copper zinc aluminum sulfide CuZn2AlS4 (space group I-42m, tetragonal) by r²SCAN => rms displacement at 298 K (Cu, c) 0.118 Å, rms displacement at 298 K (Cu, perpendicular to c) 0.119 Å, rms displacement at 298 K (Zn, c) 0.101 Å, rms displacement at 298 K (Zn, perpendicular to c) 0.101 Å, rms displacement at 298 K (Al, c) 0.085 Å, rms displacement at 298 K (Al, perpendicular to c) 0.089 Å
gamma-K2CO3 by r²SCAN => bulk modulus 30 GPa
Ba5CaMg4 (space group P4/mmm), (101) surface, 16.7 Å film by MACE-MPA-0 (machine-learned potential) => surface energy 0.41 J/m2
hafnium cobalt nickel silicide HfCoNiSi3 (space group R3m, rhombohedral), (0001)-plane biaxial strain: +0.5% by HSE06 => density of states within about 0.2 eV of the Fermi level 0.260 states/eV per atom, energy relative to the unstrained cell 0.611 meV/atom, mean in-plane stress, positive in tension 1.440 GPa
Th2CH2 (space group P-3m1, trigonal) by r²SCAN => nearest neighbours (Th–H) 2.40 Å, nearest neighbours (Th–C) 2.64 Å
CuAu-ordered In0.5Ga0.5P (space group P-4m2, tetragonal), missing phosphorus atom by r2SCAN with HSE06 band edges => unpaired electrons (charge +1) 0.00, unpaired electrons (charge 0) 1, unpaired electrons (charge -1) 0.00, unpaired electrons (charge -2) 1
kesterite Cu2ZnSiS4 (space group I-4), on the lattice of Cu2ZnGeS4 by r2SCAN+D3(BJ) => electron effective mass 0.23 m_e
sodium lead copper fluoride Na2PbCuF6 (space group P21/c, monoclinic) by r2SCAN+U => magnetic moment 0.00 μB/atom
strontium thorium bromide SrThBr6 (space group Pmma, orthorhombic), missing bromine atom, 2f (0.25, 0.5, 0.05), growth limit minimizing the defect's ΔHf by r2SCAN+rVV10 with HSE06 band edges (remark: further charges may be stable) => formation energy with Fermi level in mid gap -0.76 eV
C13H11ClO4 (space group P-1, triclinic) by r2SCAN+rVV10 => computed least direct gap 2.84 eV
BaSr2Be4Si4B4O21 (space group Pmn21) by r²SCAN => density 3.80 g/cm³, energy above competing phases 37 meV/atom, cohesive energy 6.45 eV/atom
Ca2Rh3Ge (space group R-3m) by isotropic Eliashberg theory in PBEsol => superconducting temperature by isotropic Eliashberg theory 0.1 K
rhodium silicide Rh2Si (space group Pnma, orthorhombic), neutral missing rhodium atom, 4c site (0.03, 0.25, 0.2), under Rh-rich conditions by r²SCAN => unrelaxed formation energy 1.56 eV, change of net moment 0.0 μB
Mn4FeGa3 (space group P4/mmm), (201) surface, slab: large by RPBE => adsorption energy of H by RPBE -0.81 eV, adsorption energy of N by RPBE -0.89 eV, adsorption energy of H less that of N by RPBE 0.08 eV
intermetallic ScMg2Au (space group F-43m, cubic) by r²SCAN => reflectance (450 nm) 38 %, reflectance (550 nm) 42 %, reflectance (633 nm) 49 %, reflectance (650 nm) 50 %
1T-PdSe2 (space group P-3m1), +2% uniaxial strain along [0001] by rev-vdW-DF2 => volume 20.7 Å³/atom [measured: unstrained PdSe2 (Pbca): volume = 21.20 Å³/atom (diffraction)]